Rb has an ionization energy of 403 kJ/mol.

The ionization energy of Sr is 549 kJ/mol.

For Y, the ionization energy is 600 kJ/mol.

The element Zr has an ionization energy of 640 kJ/mol.

Nb's ionization energy is 652 kJ/mol.

For Mo, the ionization energy is 684 kJ/mol.